First-principles data

CaFeOS (Cmc21) | MACE-MPA-0 (machine-learned potential) (remark: doubtful: it relaxed to a cell whose proportions differ from the given one's by over 8%) | elastic-constant Debye temperature TD: 336.4 K
Na4BiIn3S8 (R-3m) | hybrid DFT (HSE06) | bandgap calculated with spin–orbit coupling (SOC): 2.00 eV
BaPbMnSe3 (Cmcm) | r2SCAN+rVV10 shifted to the HSE06 gap | calculated onset–gap separation (E_onset − E_gap): 0.10 eV | E_onset (direct absorption, α = 10/μm): 3.05 eV | optical absorption coefficient for vertical transitions at a wavelength of 589 nm: 0.00 per μm | ideal solar cell efficiency for a 0.5 μm thick absorber with direct absorption only: 16.2 %
amorphous Al73Zr27 oxide | r2SCAN+rVV10 (remark: a learned potential made the glass; this method failed its lab check; its conductivities tend to be low) | thermal conductivity at 600 K from Allen-Feldman theory: 1.54 W/m·K
Na2MgMoO4 (P2/m) | r2SCAN+U | density of states effective mass for electrons: 7.7 m₀ | conduction band effective density of states Nc at room temperature: 5.4e+20 cm⁻³ | energy separation to the next conduction band of the same spin: 1.15 eV | effective mass (holes): 2.9 m₀ | density of states effective mass of holes: 3.2 m₀ | valence-band effective DOS at room temperature: 1.4e+20 cm⁻³
Si17O6N14 (P21), compare: mixture | PBEsol against the same mixture relaxed again | E(compound) − E(competing-phase mixture) in PBEsol: 29 meV atom⁻¹
GdCoSi (P4/nmm) | DFT (r2SCAN) | B0: 92 GPa
melt-quenched amorphous Te-As (39 at.% As, balance Te) | r2SCAN+rVV10 (remark: a learned potential made the glass) | cv (harmonic, 100 K): 0.184 J/g·K | cv (harmonic, 150 K): 0.208 J/g·K | cv (harmonic, 200 K): 0.218 J/g·K | cv (harmonic, 250 K): 0.223 J/g·K | cv (harmonic, 300 K): 0.226 J/g·K | cv (harmonic, 400 K): 0.229 J/g·K
C11H6ClMnO4S (P-1) | r2SCAN+rVV10 shifted to the HSE06 gap | E_onset (direct absorption, α = 1/μm): 3.84 eV | calculated onset–gap separation (E_onset − E_gap): 0.10 eV | E_onset (direct absorption, α = 10/μm): 4.29 eV | optical absorption coefficient for vertical transitions at a wavelength of 589 nm: 0.00 per μm | ideal solar cell efficiency for a 0.5 μm thick absorber with direct absorption only: 0.2 %
bismuth(III) oxide (Pnma) | r2SCAN+rVV10 | calculated energy gap: 3.1 eV; vs measured: Bi2O3 (α, monoclinic, P21/c): band gap 2.85 eV
C11H13NO3 (P21) | r2SCAN+rVV10 | C–H nearest-neighbor distance: 1.08 Å | C–O nearest-neighbor distance: 1.22 Å | O–N nearest-neighbor distance: 1.25 Å | shortest C–C distance: 1.39 Å
EuCd2P2 (P-3m1) | HSEsol | calculated energy gap: 0.9 eV; vs measured: band gap 1.23 eV (4 K, infrared transmission edge)
Na2FeH4 (Fmmm), spins parallel | DFT (LDA) | DOS within ~0.4 eV of EF: 0.409 states/eV per atom | spin polarisation in the vicinity of the Fermi level: -63.58 % | largest local spin magnetic moment μ_spin: 0.902 μ_B
PdSn3/4H-SiC (0001) metal-semiconductor junction | DFT (r2SCAN) | interfacial energy: 1.63 J/m^2
Er3Ni6Si2 (Im-3m) | r2SCAN, for its lowest face | γs: 1.76 J/m^2 | work function: 3.53 eV
Y2ZrTe4 (C2/m) | hybrid DFT (HSE06) | bandgap calculated with spin–orbit coupling (SOC): 0.00 eV
ordered K0.5Na0.5HgBr3 (11-20) (R-3), t_film = 3.6 Å | HSE12+SOC | calculated energy gap: 4.3 eV
CeFeGe3 (I4mm), ε = +2% along [001], all other strain components zero | hybrid DFT (HSE06) | calculated energy gap: 0.0 eV; vs measured: unstrained CeFeGe3 (I4mm): band gap 0 eV (a metal, no gap)
AgBiW2O8 (I-4) | DFT (r2SCAN) (remark: signs depend on the cell's orientation) | second-harmonic generation coefficient d31: -4.31 pm/V | second-harmonic generation coefficient d14: 2.15 pm/V
(H3O)LiSO4 (Pna21) | DFT (r2SCAN) | heat capacity per unit mass at constant volume and 298 K: 1.04 J/g·K
LaHfF7 (P21) | DFT (r2SCAN) | largest linear electro-optic coefficient: 0.49 pm/V | maximum electro-optic figure of merit n³r: 1.58 pm/V | highest n³r normalized by the relative permittivity in the field direction: 0.20 pm/V
RbBe2(BO3)F2 (R32) | DFT (r2SCAN) | magnetic moment per atom: 0.0 μ_B/atom
SrIrGe2Si (I4mm) | DFT (r2SCAN) | Ir–Si nearest-neighbor distance: 2.31 Å | Ir–Ge nearest-neighbor distance: 2.48 Å | Sr–Si nearest-neighbor distance: 3.27 Å
HfPd2Cu (I4/mmm), (100) surface, 3.9 Å film | SevenNet-0 (machine-learned potential) | surface energy per unit area: 1.6 J/m^2